Calculations on Sc$_{2}$MoAl$_{3}$ (R$\bar{3}$m) with r2SCAN-L yield a volume of 17.9 Å³ per atom.
Calculations on Na$_{2}$Mg$_{3}$SnS$_{6}$ (C2/m) with HSE06 yield a volume of 19.1 Å³ per atom.
Calculations on Mg$_{6}$CrVO$_{8}$ (P4/mmm) with r2SCAN+U yield a volume of 9.6 Å³ per atom.
Calculations on CuIn$_{2}$BiSe$_{2}$ (I$\bar{4}$m2) with LDA yield a volume of 27.2 Å³ per atom.
With r²SCAN, we obtain for TaRh$_{5}$ (Cmmm) (+0.5% biaxial strain in the (010) plane) a volume of 14.3 Å³ per atom.
Calculations on MnRh$_{2}$Al$_{3}$ (P4/mmm) (+2% biaxial strain in the (110) plane) with r²SCAN yield a volume of 13.7 Å³ per atom.
Calculations on BaCu$_{2}$Al (R$\bar{3}$m) (+1.5% uniaxial strain along [0001]) with PET-MAD-S 1.6 (machine-learned potential) yield a volume of 23.3 Å³ per atom.
With r²SCAN, we obtain for wurtzite lithium bromide (P6$_{3}$mc) a volume of 25.0 Å³ per atom. In the lab, LiBr (Fm-3m) shows a volume of 20.81 Å³/atom (diffraction).